Computed values

- PaUSbN2 (space group I4mm): r2SCAN formation energy -1.62 eV/atom
- AuNiS₂ (space group P2/c, #13): HSE06 calculated Eg 0.00 eV
- Sr₅CaSe₆ (space group C2/m, #12), electron transport: r2SCAN+SOC Seebeck coefficient (1e+18 cm⁻³ doping, 600 K) -581 uV/K, Seebeck coefficient (1e+19 cm⁻³ doping, 600 K) -384 uV/K, Seebeck coefficient (1e+20 cm⁻³ doping, 600 K) -195 uV/K, Seebeck coefficient (1e+21 cm⁻³ doping, 600 K) -55 uV/K
- gamma-tungsten trioxide: PBEsol atomic volume 13.7 Å3/atom [observed: volume 13.22 Å³/atom (diffraction)]
- YCu₂ScO₂Se₂ (space group P4mm, #99), hole-type charge carriers: r2SCAN+SOC (remark: The undoped crystal's own electrons and holes change the coefficient by 10 μV/K or more up to 10¹⁸ per cm³ at 900 K, and the second set's often at heavier doping and lower temperature too. Those values hang on the gap, and on giving electrons and holes the same relaxation time. r2SCAN usually makes a gap too narrow. HSE06 gives these bands a gap of 2.10 eV) Seebeck coefficient (1e+18 cm⁻³ doping, 300 K) 588 uV/K, Seebeck coefficient (1e+19 cm⁻³ doping, 300 K) 395 uV/K, Seebeck coefficient (1e+20 cm⁻³ doping, 300 K) 224 uV/K, Seebeck coefficient (1e+21 cm⁻³ doping, 300 K) 94 uV/K
- Mg5RhPt4 (space group P4/mmm): r2SCAN spectral reflectance R(λ) at 450 nm 60 %, spectral reflectance R(λ) at 550 nm 67 %, spectral reflectance R(λ) at 633 nm 71 %, spectral reflectance R(λ) at 650 nm 71 %
- Sr₂Hf₃S₈ (100) (space group C2/m, #12): r2SCAN+rVV10 E_vac − E_VBM 6.75 eV
- La₂OSe₂ (space group Pnma, #62), at 600 K: r2SCAN+rVV10 Λ_median of heat-carrying phonons 9.5 nm, median vg of heat-carrying phonons 1.9 km s⁻¹, median τ of heat-carrying phonons 4.9 ps
- C₁₆H₃₂N₈O₄PtS₄ (space group P1̄, #2): HSE06 calculated Eg 3.59 eV
- TiRh (space group P4/mmm, #123): vdW-DF-cx speed of sound for longitudinal waves 5.69 km s⁻¹, transverse sound velocity 2.50 km s⁻¹, Debye characteristic temperature 344 K [observed: TiRh (phase not stated): Debye temperature 383 K (calorimetric)]
- K₆TcP₄ (space group P6₃mc, #186): r2SCAN+rVV10 K 3p electron count per atom (filled states) 6.0, potassium 3p band centre (filled states only, Fermi level at zero) -15.10 eV, Tc 4d electron count per atom (filled states) 6.0, technetium 4d band centre (filled states only, Fermi level at zero) -3.52 eV, P 3p electron count per atom (filled states) 4.2, phosphorus 3p band centre (filled states only, Fermi level at zero) -2.20 eV
- BaGa₁₂O₁₉ (barium hexagallate) (space group P6₃mc, #186): r2SCAN bulk modulus K 186 GPa
- AuGeTe₄ (space group C2/m, #12): r2SCAN+rVV10 zz component of the Ge electric-field-gradient tensor in its principal axis system 1.60 ×10²¹ V/m², Ge-site field-gradient asymmetry parameter 0.75, absolute value of the nuclear quadrupole coupling constant of germanium 7.58 MHz, highest Ge NQR frequency 1.20 MHz
- Ca4BiPO (space group I4mm): r2SCAN K/μ 1.38, longitudinal sound velocity vL 5.07 km s⁻¹, speed of sound (transverse waves) 3.07 km s⁻¹, vm 3.40 km s⁻¹, Debye characteristic temperature 349 K, minimum phonon thermal conductivity 0.74 W/mK
- Pd2CuSn4 (space group R-3m), +2% biaxial strain in the (11-20) plane: HSE06 atomic volume 21.2 Å3/atom
- Mg5S4Se (space group I4/mmm): PET-OMAD-S (machine-learned potential) atomic volume 18.0 Å3/atom
- CaFe₂(SeO₃)₄ (space group P1, #1): r2SCAN+U separation of the two highest valence bands in the VBM spin channel 0.15 eV
- T2-MgAl2C2 (space group P-3m1), interstitial Al, in the growth that favours it most: r2SCAN with HSE06 band edges (remark: further charges may be stable) E_form at the VBM (q = +3) 1.78 eV, E_form at the VBM (q = +2) 3.06 eV, E_form at the VBM (q = +1) 5.03 eV, E_form at the VBM (q = 0) 7.51 eV
- MgNiMn₃O₈ (space group Pmn2₁, #31): r2SCAN+U elastic shear modulus 72 GPa, Young's modulus (Y) 188 GPa
- Lu₂Cu₂S₂TeSe (space group Cm, #8): PBEsol lowest optical phonon frequency at Γ (imaginary shown as negative) 58.76 1/cm
- Ba3CuN2O (space group P4/mmm): LDA+U (remark: doubtful: a missing or small moment may come from starting with too little spin, or none) calculated Eg 0.00 eV
- C15H10ClFO (space group P-1): r2SCAN+rVV10 shifted to the HSE06 gap long-wavelength refractive index 1.91, clamped-ion dielectric permittivity ε(∞) 3.66, refractive index at a wavelength of 589 nm 2.04, Δn (long-wavelength limit) 0.674, birefringence Δn at 589 nm 0.897, photon energy hν at the 1 per micron onset of direct absorption 3.07 eV
- Na2LaO6I (space group R-3): HSE06+BSE (remark: doubtful) Eb (lowest direct exciton) 1.671 eV, refractive index at 589 nm including excitonic effects 1.907
- Y₆Pt₂S (space group P2₁/c, #14): r2SCAN N(EF) including spin-orbit coupling 0.81 per eV per atom, cohesive energy with SOC 5.33 eV/atom
- Ni₄Pd₃In₃ (space group P2/m, #10): HISS density of electronic states g(E) within roughly 0.2 eV on either side of the Fermi level 0.372 states/eV per atom
- Tb3Ru2Ge3 (space group Cmcm): r2SCAN minimum ruthenium–germanium bond distance d_min 2.44 angstrom, minimum terbium–germanium bond distance d_min 2.94 angstrom
- TeSe₂ (space group C2, #5), at 600 K: r2SCAN+rVV10 size of cubic forces relative to harmonic forces in per cent for classical thermal motion 29, four-phonon percentage of the total scattering rate of heat-carrying phonons 14, off-diagonal contribution to lattice thermal conductivity in percent 7
- chalcopyrite BeSiAs2 (space group I-42d), Cr on Be's site, in the growth that favours it most: r2SCAN with HSE06 band edges E_form at the VBM (q = +2) 1.14 eV, E_form at the VBM (q = +1) 1.01 eV, E_form at the VBM (q = 0) 1.50 eV, E_form at the VBM (q = -1) 2.76 eV
- InGa₇Sn₂ (space group Cmmm, #65), Mössbauer hyperfine parameters of 119Sn: r2SCAN Sn isomer shift relative to CaSnO₃ or SnO₂ 2.75 mm/s, quadrupolar splitting for Sn -0.23 mm/s, zz component of the Sn electric-field-gradient tensor in its principal axis system 2.57 ×10²¹ V/m², Sn-site field-gradient asymmetry parameter 0.63
- AlSiO₂N (space group Cc, #9): r2SCAN calculated Eg 4.98 eV
- Sm₂O₂(CN₂) (space group P3̄m1, #164), electron transport: HSE06 (S²σ/τ)_max at T = 300 K subject to abs(S) ≥ 100 μV/K 4.4 ×10¹⁰ W/(m K² s)
- SnGe₂O₆ (space group C2/c, #15): r2SCAN calculated slope of the minimum direct gap vs. ln(V/V0) -4.60 eV, incompressibility K 76.9 GPa